RbRaVS4 [P21/m] was studied in r2SCAN+rVV10, where its main component Vzz of the EFG tensor at Rb equals -1.64 ×10²¹ V/m², its EFG asymmetry parameter η at the Rb site equals 0.22, its Rb quadrupolar coupling magnitude equals 5.28 MHz, its highest Rb NQR frequency equals 2.66 MHz, its main component Vzz of the EFG tensor at Ra equals -13.9 ×10²¹ V/m² and its EFG asymmetry parameter η at the Ra site equals 0.77. Within r²SCAN, BaSc2Ge3O10 [P21/m, no. 11] is found to have a ⟨V_Bader⟩(Ba) of 24.6 Å^3, a ⟨V_Bader⟩(Sc) of 8.9 Å^3, a ⟨V_Bader⟩(Ge) of 7.6 Å^3 and a ⟨V_Bader⟩(O) of 14.7 Å^3. Within r2SCAN+rVV10, In2GeTe [I-42d, no. 122] is found to have a modulus of rigidity of 20.8 GPa, a modulus of elasticity of 54.1 GPa, a negative ratio of transverse to axial strain of 0.30, a ρ of 5.54 g/cm³, an incompressibility K of 45.4 GPa and a universal anisotropic index of 0.65. Within r2SCAN+rVV10, PbS2O3 [Pbca, no. 61] is found to have an atomic volume of 16.4 A^3/atom. Measurements on it find a volume of 16.67 Å³/atom (293 K, diffraction). Within r²SCAN, intermetallic LiCaHg [Cmcm, no. 63] is found to have an imaginary part of the dielectric constant due to interband transitions at 0.5 eV of 65, an imaginary part of the dielectric constant due to interband transitions at 0.75 eV of 70, an imaginary part of the dielectric constant due to interband transitions at 1 eV of 49, an imaginary part of the dielectric constant due to interband transitions at 1.25 eV of 24, an imaginary part of the dielectric constant due to interband transitions at 1.5 eV of 17 and an imaginary part of the dielectric constant due to interband transitions at 2 eV of 9.8. intermetallic ScMg3 [Pm-3m, no. 221] was studied in r²SCAN, where its theoretical VBM–CBM gap equals 0.00 eV. Within HSE, O vacancy in delafossite AgInO2 [R-3m] (remark: further charges may be stable) is found to have a trap level Et − Ev (+2/+1) of 0.38 eV, a trap depth Ec − Et (+2/+1) of 1.24 eV, a trap level Et − Ev (+1/0) of 0.93 eV and a trap depth Ec − Et (+1/0) of 0.69 eV. Within r2SCAN+rVV10, the rubidium sodium thulium chloride Rb2NaTmCl6 [Fm-3m, no. 225] is found to have a ⟨V_Bader⟩(Rb) of 30.4 Å^3, a ⟨V_Bader⟩(Na) of 8.2 Å^3, a ⟨V_Bader⟩(Tm) of 13.3 Å^3 and a ⟨V_Bader⟩(Cl) of 34.0 Å^3.